We ran r2SCAN on TaCaNO₂ in P4mm, tetragonal and found that its atomic volume is 13.4 A^3/atom.
We ran r2SCAN on Pt₅IrSc₆ in Cmmm, orthorhombic and found that its atomic volume is 17.5 A^3/atom.
We ran PBEsol on ScNbO₄ (scandium niobate) in F4̄3m, cubic and found that its atomic volume is 28.2 A^3/atom.
When NaInTe2 in R-3m is calculated with HSE06, the atomic volume is 30.2 A^3/atom. Measurements on NaInTe2 (I4/mcm) find a volume of 31.53 Å³/atom (diffraction).
When V₅C₆ in Cmmm, orthorhombic is calculated with PET-OMat-S (machine-learned potential), the atomic volume is 8.5 A^3/atom.
When SnCuLa₃Se₇ in P6₃, hexagonal (uniaxial strain ∥ [112̄0]: -4.5%) is calculated with PBEsol, the atomic volume is 25.1 A^3/atom.
We ran r2SCAN on Cu(HSeO₃)₂ (copper(II) hydrogen selenite) in P2₁/c, monoclinic and found that its atomic volume is 12.6 A^3/atom.
We ran r2SCAN on Y2CuGe3 in Fmmm and found that its atomic volume is 19.8 A^3/atom.
We ran PBEsol on Ni2B in I4/mcm (-1% biaxial strain in the (001) plane) and found that its atomic volume is 8.4 A^3/atom. Measurements on unstrained Ni2B (I4/mcm) find a volume of 8.82 Å³/atom (diffraction).
We ran SG4 on In₂GeTe in I4̄2d, tetragonal (-0.8% isotropic strain within the (001) plane) and found that its atomic volume is 31.9 A^3/atom.
When VNbKCsN₄ in Pmm2, orthorhombic (2/2 SL) is calculated with PBEsol, the atomic volume is 19.4 A^3/atom.
We ran r2SCAN on W3Te in Pm-3n and found that its atomic volume is 16.9 A^3/atom.
We ran r2SCAN on Au₅Pd₂ in C2/c, monoclinic and found that its atomic volume is 16.8 A^3/atom.
When RuV₂ in I4/mmm, tetragonal is calculated with PET-OMat-S (machine-learned potential), the atomic volume is 13.4 A^3/atom.
We ran PET-OMAD-S (machine-learned potential) on ordered Ga₀.₆Al₀.₄As₀.₈Sb₀.₂ in Cm, monoclinic and found that its atomic volume is 23.9 A^3/atom.
We ran r2SCAN+rVV10 on DyPmK₂Se₄ in P2/m, monoclinic and found that its atomic volume is 29.2 A^3/atom.
When InBaO in P4/mmm, tetragonal is calculated with r2SCAN, the atomic volume is 23.2 A^3/atom.
When ordered Hg₀.₄Zn₀.₆S₀.₂Se₀.₈ in R3m, rhombohedral is calculated with PBEsol+D3(BJ), the atomic volume is 23.4 A^3/atom.
We ran r2SCAN on BiAgTeO₆ in P3̄1c, trigonal and found that its atomic volume is 14.2 A^3/atom.
When Ge₁₃Se₃ in Cmcm, orthorhombic is calculated with HSE06, the atomic volume is 26.2 A^3/atom.
We ran PBEsol on Al₃Au₄ in I4/mmm, tetragonal and found that its atomic volume is 16.2 A^3/atom.
When Pt₂Co₃Fe₃ in Fmmm, orthorhombic (-1.5% isotropic strain within the (010) plane) is calculated with PBEsol, the atomic volume is 11.9 A^3/atom.
When HfY₂SrSe₆ in C2/m, monoclinic is calculated with r2SCAN+rVV10, the atomic volume is 28.2 A^3/atom.
When In₄Pt in Pm3̄m, cubic is calculated with PBEsol, the atomic volume is 27.2 A^3/atom.